Researchers measured LuPd2Sn (Fm-3m, 16 atoms per cell, polycrystal, powder X-ray diffraction) and found that its unit cell volume is 292.8 Å³.

When TiCo2 (C36, MgNi2 type, P63/mmc, 24 atoms per cell) is measured, the unit cell volume is 296.5 Å³.

When TlCuSe (P4/nmm, 6 atoms per cell, X-ray diffraction) is measured, the unit cell volume is 136.9 Å³.

Researchers measured AgI (P63mc, Z = 2, diffraction) and found that its unit cell volume is 137.2 Å³.

Researchers measured ErCu4Al8 (CeMn4Al8 type, I4/mmm, Z = 2) and found that its unit cell volume is 386.7 Å³.

When KAuSe2 (P4/mbm, 8 atoms per cell, diffraction) is measured, the unit cell volume is 217.2 Å³.

Researchers measured C13H6F3I2N (P212121, Z = 4, 120 K, diffraction) and found that its unit cell volume is 1391 Å³.

When Ba3LaRu2O9 (6H perovskite, P63/mmc, Z = 2) is measured, the unit cell volume is 461.3 Å³.

When Ca3AsN (Pnma, Z = 4, diffraction) is measured, the unit cell volume is 429.1 Å³.

Researchers measured ThCu2Ge2 (ThCr2Si2 type, I4/mmm, Z = 2) and found that its unit cell volume is 174.8 Å³.

When Eu3Pd2 (R-3, hexagonal axes, Z = 9, diffraction) is measured, the unit cell volume is 1275 Å³.

Researchers measured C4H7O4N (P21, 32 atoms per cell, 100 K, diffraction) and found that its unit cell volume is 263.5 Å³.